DFT results

Crystal  Space group  System  Method  Remark  Result  experimental value
BaPbTeSe  #123  -  r2SCAN+rVV10  -  E(VB) − E(VB−1) 0.57 eV  -
NiPd2Te2  C2  -  r²SCAN  -  ρ_calc 8.66 g/cm^3; energy relative to the most stable decomposition products 24 meV atom⁻¹; cohesive energy 3.77 eV/atom; DOS at the Fermi level 0.37 per eV per atom  -
Rh2VO6  P321  -  HSE06  -  max. abs. magnetic moment per Rh atom (within atomic spheres) 0.42 μB; max. abs. magnetic moment per V atom (within atomic spheres) 0.12 μB; max. abs. magnetic moment per O atom (within atomic spheres) 0.12 μB  -
orthorhombic tungsten dioxide  #62  -  r²SCAN  -  atomic volume 10.9 Å³/atom  WO2 (P21/c): volume = 11.09 Å³/atom (diffraction)
Y3Ir2AgIn3  #189  -  r²SCAN  -  N(E_F) with SOC 0.66 per eV per atom  -
olivine lithium iron phosphate  -  -  BLYP  -  cell length a 10.565 Å; unit-cell parameter b 6.080 Å; unit-cell parameter c 4.778 Å  a = 10.324, b = 6.004, c = 4.694 Å (olivine, powder, Pnma setting, X-ray diffraction, on the paper's own axes)
Y6RuIn3  P21/m  -  r²SCAN  -  mean atoms-in-molecules (AIM) basin volume for Y 19.2 Å^3; mean atoms-in-molecules (AIM) basin volume for Ru 36.5 Å^3; mean atoms-in-molecules (AIM) basin volume for In 37.4 Å^3  -
NbC(100)/SrCaSi(100)  -  -  r2SCAN+rVV10  this method failed a lab check: work of separation  ideal work of separation 0.87 J/m^2  -
Cd2ICl5  #5  -  PBEsol  -  average electronic part of the relative permittivity 3.012; directionally averaged long-wavelength refractive index 1.735  -
RbBrCl3  P1  -  HSE06  -  calculated bandgap 3.53 eV  -
hafnium silicate  #119  -  HSE06  -  calculated lowest direct bandgap 5.560 eV  -
α-alumina  #167  Y–C defect pair (Y_Al–C_Al)  HSE06  -  total magnetisation (charge state +2) 1 μB; total magnetisation (charge state +1) 0 μB; total magnetisation (charge state 0) 1 μB; total magnetisation (charge state -1) 0 μB  -
Ta2InSe2S2  #9  71% unlike-species pairs, Cc ordering  PBEsol  -  formation enthalpy -0.91 eV/atom  -
TaWIr10  #12  -  SevenNet-0 (machine-learned potential)  without LO-TO splitting  ω_max(Γ) 166 cm⁻¹  -
Sr2Ag2Zn15  #166  -  r²SCAN  -  Sr 4d PDOS at E_F (states/eV/Sr atom) 0.81; Ag 4d PDOS at E_F (states/eV/Ag atom) 0.041; Zn 3d PDOS at E_F (states/eV/Zn atom) 0.008  -
Y4Ni3RuSi4  #115  -  r²SCAN  -  magnetization M 0.10 μ_B/atom  -